First-principles data

HSE06 with spin–orbit coupling predicts that electrons in LiInP2O7 in P21 has a thermopower at 600 K for a doping level of 1e+18 cm⁻³ of -504 μV K⁻¹, a thermopower at 600 K for a doping level of 1e+19 cm⁻³ of -308 μV K⁻¹ and a thermopower at 600 K for a doping level of 1e+20 cm⁻³ of -132 μV K⁻¹.
r2SCAN shifted to the HSE06 gap gives Ti<sub>2</sub>GeO<sub>6</sub> in P4<sub>2</sub>/mnm a long-wavelength index of refraction of 2.29, a clamped-ion dielectric permittivity ε(∞) of 5.23, a refractive index at 589 nm of 2.37, a birefringence Δn at long wavelengths of 0.160, a double refraction for 589 nm light of 0.171 and an Abbe number V<sub>d</sub> of 20.
r²SCAN gives SrB2Se4 in P21/c a shear elastic modulus of 21.7 GPa, a Young modulus of 55.5 GPa, a Poisson ratio (ν) of 0.28, a volumetric mass density of 4.51 g/cc, a bulk modulus −V(∂P/∂V) of 39.7 GPa and a universal anisotropy index (5G_V/G<sub>R</sub> + K<sub>V</sub>/K<sub>R</sub> − 6) of 0.96.
r²SCAN gives BaCa<sub>2</sub>As<sub>2</sub>O<sub>8</sub> in R-3 an electron effective mass m<sub>n</sub>* (density of states) of 0.46 m₀, an electron effective density of states (Nc) at 300 K of 7.8e+18 cm^-3, an energy separation between the two lowest conduction bands of 1.22 eV, an effective mass (holes) of 7.8 m₀, a valence-band density-of-states effective mass of 13 m₀ and a hole effective density of states (Nv) at 300 K of 1.2e+21 cm^-3.
r2SCAN+rVV10 gives TlCdCl<sub>3</sub> (thallium cadmium chloride) in Pnma (remark: without LO-TO splitting) an ω<sub>max</sub>(Γ) of 245 cm⁻¹.
PBEsol predicts that anti-K2NiF4-type Bi<sub>2</sub>Ca<sub>4</sub>O (+3% biaxial strain in the (100) plane) has a m<sub>e</sub>* of 0.21 m₀.
r2SCAN with HSE06 band edges predicts that interstitial H in Lu2Ti4O11 in C2/c (remark: further charges may be stable) has a zero-phonon line for hole capture in charge state 0 of 3.93 eV, a relaxation energy for hole capture in charge state 0 of 0.89 eV, a mean energy of the phonons coupled to hole capture by a centre of charge 0 of 76 meV, a lower limit on the Huang–Rhys factor for hole capture by a center of charge 0 of 11.7, a classical NMP hole-capture barrier (initial charge state 0) of 2.62 eV and a photoluminescence peak energy for radiative recombination of a valence-band hole with the defect in charge state 0 of 3.05 eV.
HSE06 gives ordered Cd<sub>0.2</sub>Zn<sub>0.8</sub>Se<sub>0.8</sub>Te<sub>0.2</sub> in R3m (-1% biaxial strain in the (0001) plane) a lattice parameter along the a axis of 4.093 Å, a lattice parameter c of 51.64 Å, a volumetric mass density of 5.436 g/cc, an average nearest-neighbour interatomic distance of 2.505 Å, a shortest Se–X distance (X in the first shell) of 2.466 Å and a d<sub>max</sub> from Se to its first coordination shell of 2.630 Å.
Experimentally, SrIn2O4 (Pnma) has a volume of 13.10 Å³/atom (diffraction). PBEsol gives SrIn<sub>2</sub>O<sub>4</sub> (strontium indate) in P2<sub>1</sub>/m a mean atomic volume of 15 Å³ per atom.
PBEsol gives In<sub>3</sub>PAsSb in Pm a Hill-averaged shear modulus G<sub>H</sub> of 25.20 GPa, a VRH Young's modulus of 65.26 GPa, a Poisson's ratio from the Hill-averaged bulk and shear moduli of 0.295, a Vickers hardness H<sub>V</sub> from an empirical formula of 3.805 GPa, a v<sub>L</sub> (polycrystal) of 3.999 km s⁻¹ and an isotropic aggregate V<sub>S</sub> of 2.157 km s⁻¹.
a learned potential gives amorphous Si81Sc19 oxide a specific mass of 2.391 g/cc, an atomic density of 67.716 atoms/nm³ and a cation coordination number (average) of 4.236.
r²SCAN predicts that Zn<sub>2</sub>Cu<sub>3</sub>La in Cmcm has a d<sub>NN</sub>(Cu–Cu) of 2.43 Å, a NN Cu–Zn separation of 2.47 Å and a NN La–Cu separation of 3.10 Å.
r²SCAN predicts that GaMgCe in P-62m has an ε′(633 nm) of -5.3 and an imaginary part of the dielectric function at 633 nm of 27.
r2SCAN+rVV10 gives Bi<sub>3</sub>In<sub>3</sub>La<sub>2</sub> in Pmmm a mean atomic volume of 29 Å³ per atom.
r²SCAN gives Ca2FePtO6 in P21/c a magnitude of the spin contribution to the iron magnetic moment in the presence of SOC of 3.40 μB.
r2SCAN+rVV10 predicts that ordered AgIn<sub>0.5</sub>Ga<sub>0.5</sub>Te<sub>2</sub>(101) surface in I-4 (terminated by Te over Ga, Te and In, from the bulk band edges) has a conduction band minimum below the vacuum level of 4.5 eV.
r2SCAN+D3(BJ) gives HfSnSe2Te2 in P3m1 (at 1.5 GPa) a ΔV/V<sub>0</sub> of -4.568 %.
HSE06 predicts that CaLaAsSe in R3m has a clamped-ion dielectric permittivity ε(∞) of 7.85, a refractive index of 2.80, a double refraction of 0.171, a reflectance in the transparent region below the gap of 0.225 and an electronic polarizability volume of 18.6 Å³ per formula unit.
r²SCAN predicts that ZrS in P4/nmm (at 300 K) has a cubic anharmonic force as a percentage of the harmonic force at classical thermal displacements of 19, a Γ<sub>4ph</sub> as a percentage of Γ<sub>total</sub> for heat-carrying phonons of 27 and a coherence contribution to lattice thermal conductivity in percent of 2.
r²SCAN gives a neutral Vac<sub>O</sub> center in ordered Sn<sub>0.75</sub>Ge<sub>0.25</sub>O<sub>2</sub> in Immm (site 4h at 0 0.2 0.5, O-rich) an unrelaxed E<sub>form</sub> of 4.64 eV and a Δμ<sub>tot</sub> of 0.0 μB.
r2SCAN with spin–orbit coupling predicts that Ag<sub>7</sub>S<sub>2</sub>ClF<sub>2</sub> in Imm2 has a band gap E<sub>g</sub> including spin-orbit coupling (r2SCAN) of 0.62 eV.
HSE06+D3(BJ) gives α-oxygen (O) a largest atomic spin magnetic moment of 0.830 μB.
HSE06 predicts that the (10-1) surface of alpha-Bi2O3 in P21/c (ending in Bi (out of BiO) over O (out of BiO) and Bi, from the bulk band edges) has a conduction band minimum below the vacuum level of 2.0 eV.
r²SCAN gives Sn<sub>5</sub>Cu<sub>6</sub>Yb<sub>3</sub> in Immm a shear elastic modulus of 42.8 GPa, a Young modulus of 109 GPa, a Poisson ratio (ν) of 0.28, a volumetric mass density of 9.16 g/cc, a bulk modulus −V(∂P/∂V) of 80.7 GPa and a universal anisotropy index (5G_V/G<sub>R</sub> + K<sub>V</sub>/K<sub>R</sub> − 6) of 0.22.
r²SCAN gives MoGa<sub>2</sub>O<sub>6</sub> in P4<sub>2</sub>/mnm a r2SCAN Boltzmann-transport lattice thermal conductivity κ<sub>l</sub> along the best-conducting direction at 300 K of 5.03 W/(m K).
r²SCAN predicts that HfZn16 in Cmcm has a mean atomic volume of 15 Å³ per atom.
rev-vdW-DF2 predicts that MoPt3Te8 in C2/m has a mean atomic volume of 26 Å³ per atom.
r²SCAN predicts that La<sub>3</sub>N<sub>2</sub>Se in P-3m1 has a NN La–N separation of 2.58 Å and a NN La–Se separation of 3.07 Å.
PBEsol gives Co<sub>3</sub>Si in Cmcm a B<sub>0</sub> of 251 GPa.
HSE06 with spin–orbit coupling gives rhombohedral antimony selenide an intrinsic electrical conductivity divided by the relaxation time at 300 K of 0.012 ×10¹⁸ per Ω m s, an intrinsic electrical conductivity divided by the relaxation time at 600 K of 0.23 ×10¹⁸ per Ω m s and an intrinsic electrical conductivity divided by the relaxation time at 900 K of 0.91 ×10¹⁸ per Ω m s.
r²SCAN predicts that CuCa<sub>2</sub>F<sub>8</sub> in C2/m has a bulk-to-shear modulus ratio of 3.49, a compressional wave velocity of 5.37 km s⁻¹, a shear sound velocity of 2.45 km s⁻¹, a Debye-averaged speed of sound of 2.76 km s⁻¹, a Debye characteristic temperature of 351 K and a minimum lattice thermal conductivity of 1.0 W/(m K).
PBEsol gives Al<sub>7</sub>Ni<sub>4</sub>Pt<sub>3</sub> in P4/mmm a mean density of states in a window of roughly ±0.4 eV centred on E<sub>F</sub> of 0.413 states/eV per atom.